[DFT (r2SCAN)] BaTiOF4 (Pbcm), Ba 3d core level, reference: barium, in space group 229: binding energy from the valence band top = 777.73 eV, binding energy shift = -2.77 eV, initial state part of the shift = -5.35 eV, screening part of the shift = 2.57 eV
[r²SCAN+rVV10 with HSE06 band edges] Mg₂Na₁₄Te₉ (P3̄, No. 147), Co-on-Mg substitution: transition level above valence band (+1/0) = 0.36 eV, transition level below conduction band (+1/0) = 2.67 eV, transition level above valence band (0/-1) = 2.56 eV, transition level below conduction band (0/-1) = 0.46 eV
[r²SCAN+U] (FeₓIn₁₋ₓ)₂O₃ (x = 0.125) (R3̄c, No. 167), randomly mixed alloy: energy of formation = -1.9 eV/atom
[optB88-vdW] PtHfS₂Se₂ (Cm, No. 8): lowest optical phonon at the zone centre (negative if imaginary) = 58.12 cm⁻¹
[DFT-PBEsol] HfZrGe (P4/nmm): lowest optical phonon at the zone centre (negative if imaginary) = 100.1 cm⁻¹
[DFT (r2SCAN)] GaRu₄V₃ (Pmmm, No. 47): log moment slope with log volume = 5.14, hydrostatic bulk modulus = 251 GPa
[r²SCAN+rVV10] IrBr₃ (iridium(III) bromide) (C2/m, No. 12), at 600 K: lattice thermal conductivity within one 100 nm grain (a) = 3.1 W/(m K), lattice thermal conductivity within one 100 nm grain (b) = 3.1 W/(m K), lattice thermal conductivity within one 100 nm grain (c) = 0.65 W/(m K)
[DFT (r2SCAN)] TbCuSi (P63/mmc): wavelength (dip in reflectance) = 460 nm, reflectance (dip in reflectance) = 30 %
[BEEF-vdW] NiSe (nickel selenide) (R3̄m, No. 166): density of states within about 0.2 eV of the Fermi level = 0.840 states/eV per atom, mean Fermi velocity = 3.678 10⁵ m/s
[r²SCAN with HSE06 band edges] Be₂C (beryllium carbide) (Fm3̄m, No. 225), P-on-C substitution, in the growth that favours it most: formation energy with Fermi level in mid gap = 2.71 eV
[DFT (r2SCAN)] Sn₂PdRhCa (P4/nmm, No. 129): mean Bader charge (Ca) = 1.46 e, mean Bader charge (Rh) = -0.79 e, mean Bader charge (Pd) = -1.06 e, mean Bader charge (Sn) = 0.20 e
[DFT (r2SCAN)] Ti3VNiZn (Imm2): mean distance from V to its 12 nearest neighbours = 2.777 Å
[hybrid DFT (HSE06)] ordered Ba₀.₂₅Ca₀.₇₅Te (P6₃/mmc, No. 194): calculated band gap = 2.1 eV
[DFT (r2SCAN)] Ba2Ag5Ga4 (Fmmm): electrons per atom (filled shells, Ga 4p) = 2.6, band centre from the Fermi level (filled shells, Ga 4p) = -2.54 eV
[r²SCAN+D3(BJ)] InGa3Se4 (Pmm2), Sb substituting for Se (site 2 of 4), 1 in 16 (remark: doubtful): net spin moment of the cell = 0.188 μB, largest spin moment on one atom = 0.052 μB
[DFT-PBEsol] AlSe (aluminum monoselenide) (Pnnm, No. 58): lowest optical phonon at the zone centre (negative if imaginary) = 51.83 cm⁻¹, mean electronic relative permittivity = 7.006, long-wavelength refractive index (mean over directions) = 2.647
[DFT (r2SCAN)] Au₃Mn(110) surface (Pm3̄m, No. 221): work function = 4.8 eV
[PET-MAD-S 1.6 (machine-learned potential)] YScInN3 (P3m1), -1.5% biaxial strain in the (10-10) plane: mean lattice thermal conductivity at 300 K = 10.77 W/(m K), lattice thermal conductivity across the c axis at 300 K = 11.41 W/(m K), lattice thermal conductivity along the c axis at 300 K = 9.484 W/(m K), mean lattice thermal conductivity at 300 K with a single isotope of each element = 10.77 W/(m K)
[DFT (r2SCAN)] KSb(PO4)2 (R-3): mean electron mass = 1.10 m_e
[GW (G₀W₀@r²SCAN)] ordered In₀.₇₅Ga₀.₂₅N (Cm, No. 8): calculated band gap = 0.9 eV
[DFT (r2SCAN)] ZnLiKP₂O₇ (Pmc2₁, No. 26): gap slope with pressure = 56.3 meV/GPa, calculated gap slope with log volume = -2.46 eV, calculated least direct gap slope with log volume = -3.03 eV, hydrostatic bulk modulus = 43.6 GPa
[DFT (r2SCAN)] Pt₃Ru₄Ni₂ (C2/m, No. 12): interband ε2 (0.5 eV) = 187, interband ε2 (0.75 eV) = 146, interband ε2 (1 eV) = 122, interband ε2 (1.25 eV) = 96, interband ε2 (1.5 eV) = 75, interband ε2 (2 eV) = 40
[r²SCAN with independent particles and HSE06's gap, where absorption reaches 1 per μm] antifluorite lithium oxide, on the r2SCAN structure (remark: by direct transitions alone, 0.51 eV above the indirect gap): calculated optical gap = 7.16 eV; vs experiment: band gap 8.0 eV
[hybrid DFT (HSE06)] VCu₃Te₂Se₂(110) surface (Cmm2, No. 35), top layer a half layer of Cu, then Te, from the bulk band edges: surface ionization energy = 4.6 eV